compound; space group; system; method; result; measured
Ca2GaTcO6; P21/c; -; DFT-r2SCAN; "μ_0M_s 0.21 T; spin polarization at EF 100 %"; -
ZrTa2NbB4; Pmm2; -; DFT-r2SCAN; "unsigned quadrupole coupling constant (QCC) of Nb 30.0 MHz; highest pure quadrupole resonance frequency of niobium 4.99 MHz"; -
Zn2VN3; Cmc21; on the lattice of Zn2TaN3; MN12-SX; theoretical electronic band gap 2.5 eV; Zn2VN3 (alloy, P63mc): band gap 2.15 eV (film, optical transmittance edge)
BaFeF4; Cmc21; -; PBE+U; heat of formation -3.4 eV atom⁻¹; -
Nb2Ru3Pt3; Pmmm; -; DFT-r2SCAN; "electron occupation of the 4d subshell per niobium atom 4.1; occupied Nb 4d band center relative to the Fermi level -3.37 eV; electron occupation of the 4d subshell per ruthenium atom 7.3; occupied Ru 4d band center relative to the Fermi level -2.69 eV; electron occupation of the 5d subshell per platinum atom 8.8; occupied Pt 5d band center relative to the Fermi level -4.27 eV"; -
beta-PtI2; P21/c; -; r²SCAN+rVV10; "hull distance 16 meV/atom; E_coh 3.18 eV atom⁻¹; density 7.68 g/cc; SOC-corrected formation energy -0.123 eV atom⁻¹"; "density 7.65 g/cm³; PtI2 (phase not stated): cohesive energy 2.87 eV per atom (heats of formation), formation enthalpy -16.7 kJ/mol, or -0.0577 eV/atom (298 K)"
Ba2AgGa; P21/m; -; DFT-r2SCAN; "Ba 5d partial density of states at the Fermi level per eV per Ba atom 0.40; Ag 4d partial density of states at the Fermi level per eV per Ag atom 0.022; Ga 4s partial density of states at the Fermi level per eV per Ga atom 0.019; Ga 4p partial density of states at the Fermi level per eV per Ga atom 0.40"; -
CuTaTe3; Pnma; -; r²SCAN+rVV10; "electron occupation of the 5p subshell per tellurium atom 4.3; occupied Te 5p band center relative to the Fermi level -3.24 eV"; -
MgBe2Te3; Cc; p-type conduction; HSE06 + spin-orbit coupling; "max. power factor/τ (T = 300 K) 5.9 ×10¹⁰ W/(m K² s); max. power factor/τ (T = 600 K) 18 ×10¹⁰ W/(m K² s); max. power factor/τ (T = 900 K) 32 ×10¹⁰ W/(m K² s)"; -
CsLiMn2P2; P4/nmm; -; r²SCAN+rVV10; heat of formation -0.7 eV atom⁻¹; -
Y2Ni2Zn15; R-3m; -; DFT-r2SCAN; worst-axis resistivity scaling figure of merit ρ0 × λ 20.3 ×10⁻¹⁶ Ω m²; -
MnCo2InC; P4/mmm; -; DFT-r2SCAN; "400–700 nm absorption cross section per volume of a sphere in water in the small-particle limit 13 μm²/μm³; 700–1350 nm absorption cross section per volume of a sphere in water in the small-particle limit 5.1 μm²/μm³"; -
Ca4Rh; I41/amd; -; DFT-r2SCAN; "R at λ = 450 nm 48 %; R at λ = 550 nm 50 %; R at λ = 633 nm 59 %; R at λ = 650 nm 61 %"; -
As2Se3; C2/m; -; r²SCAN+rVV10 and r²SCAN; effective LO phonon energy ħω_LO 20 meV; -
Sc3MgGa2; P4/mmm; -; DFT-r2SCAN; "R at λ = 450 nm 52 %; R at λ = 550 nm 59 %; R at λ = 633 nm 62 %; R at λ = 650 nm 62 %"; -
LaPtAs; I41md; -; DFT-HSE06; theoretical electronic band gap 0.0 eV; -
CuAuIn2Se4; I-42m; -; r²SCAN+rVV10; "average QTAIM charge of Cu 0.42 e; average QTAIM charge of Au 0.00 e; average QTAIM charge of In 1.11 e; average QTAIM charge of Se -0.66 e"; -
cubic Y2O3; -; -; DFT-r2SCAN; heat of formation -3.9 eV atom⁻¹; formation enthalpy -1905.3 kJ/mol (298 K)
CuAu2F8; P-1; -; r²SCAN+U+rVV10; "hull distance 15 meV/atom; density 6.98 g/cc; SOC-corrected formation energy -1.377 eV atom⁻¹"; -
K2PdSe2; Immm; -; PET-OMAD-S (machine-learned potential); heat of formation -0.9 eV atom⁻¹; -
Sc3BC3; Cmcm; -; DFT-r2SCAN; worst-axis resistivity scaling figure of merit ρ0 × λ 49.9 ×10⁻¹⁶ Ω m²; -
Bi2Sb2S3; R-3m; p-type conduction; HSE06 + spin-orbit coupling; "max. power factor/τ (T = 300 K) 13 ×10¹⁰ W/(m K² s); max. power factor/τ (T = 600 K) 28 ×10¹⁰ W/(m K² s); max. power factor/τ (T = 900 K) 31 ×10¹⁰ W/(m K² s)"; -
LiF2; P-1; -; DFT-r2SCAN; "frequency of the lowest Γ-point optical mode (negative values denote imaginary frequencies) 61.00 cm⁻¹; average ε∞ 2.201; n_avg (long-wavelength limit, mean over directions) 1.484"; -
C20H22CuN4O8; P-1; -; r²SCAN+rVV10; "electron occupation of the 2p subshell per nitrogen atom 3.7; barycentre of the filled part of the N 2p band referenced to the valence band edge Ev -5.96 eV; electron occupation of the 1s subshell per hydrogen atom 0.6; barycentre of the filled part of the H 1s band referenced to the valence band edge Ev -7.06 eV; electron occupation of the 3d subshell per copper atom 9.2; barycentre of the filled part of the Cu 3d band referenced to the valence band edge Ev -2.14 eV"; -